[r2SCAN meta-GGA] Ag4Al3Si3O12Cl [P-43n]: magnetization M = 0.00 μB per atom
[WC] rock-salt scandium mononitride: ν_VRH = 0.188, longitudinal wave velocity of the polycrystalline aggregate = 9.965 km s⁻¹, aggregate shear-wave velocity V_S = 6.177 km s⁻¹, Debye characteristic temperature from elastic data = 906.9 K [expt.: Debye temperature 721 K]
[HSE06 hybrid DFT] K3Cu3P2 [R-3m]: cell volume per atom = 23.9 Å3/atom [expt.: volume 23.53 Å³/atom (diffraction)]
[r2SCAN meta-GGA] monoclinic K5BiO5 [Cm]: cell volume per atom = 19.7 Å3/atom
[r²SCAN+rVV10] tetragonal RbCaN [P4/nmm]: cell volume per atom = 21.6 Å3/atom
[AM05] hexagonal AlP2 [P6/mmm]: ΔH_f = 0.28 eV/atom
[HSE06 hybrid DFT] orthorhombic Li2S (lithium sulphide) [Pnma]: ΔH_f = -1.40 eV/atom [expt.: Li2S (Fm-3m): formation enthalpy -441.4 kJ/mol (298 K)]
[DD-r²SCANH with spin-orbit coupling] triclinic HgH2PO4 [P-1]: computed band-gap energy = 6.15 eV
[r²SCAN, of the electrons alone, at long wavelengths] LiBF4 [Pnma]: refr. index = 1.344, optical anisotropy Δn = 0.000
[r2SCAN meta-GGA] rhombohedral AgHf4N3 [R-3m]: ρ = 12.98 g/cc, E_hull (compound itself excluded from the hull) = 70 meV/atom, E_coh per atom = 6.75 eV/atom, total density of states (TDOS) at E_F = 0.21 per eV per atom
[PBEsol+D3(BJ)] rhombohedral KLaS2 (potassium lanthanum sulfide) [R-3m], +1.5% biaxial strain in the (0001) plane: energy relative to the unstrained structure = 3.148 meV/atom, average in-plane normal stress (+ tensile, − compressive) = 1.352 GPa
[DFT (PBEsol)] NaLi7Se4 [P-43m]: K_0 = 34 GPa
[r²SCAN+rVV10] orthorhombic Pb4SCl6 [Imm2] (remark: without LO-TO splitting): highest-frequency Γ mode without LO–TO splitting = 294 1/cm
[r2SCAN meta-GGA] Mn5FeC3 [Cm]: max. atomic moment = 2.55 μ_B, magnetic polarization J = 1.89 T, modulus of the electron spin polarization P(E_F) = 35 %, magnetic energy difference ΔE = E_other − E_FM (lowest-energy other order) = 33 meV per magnetic atom
[HSE06@PBE] cubic CsCaH3 (cesium calcium hydride) [Pm-3m], +2% biaxial strain in the (111) plane, other dimensions held: computed lowest direct bandgap = 4.249 eV
[r2SCAN meta-GGA] trigonal BeAs9 [P3m1]: ⟨σ_abs⟩/V over the 700–1350 nm band for a small sphere in H₂O = 5.9 μm² per μm³, ⟨σ_abs⟩/V over the 400–700 nm band for a small sphere in H₂O = 9.4 μm² per μm³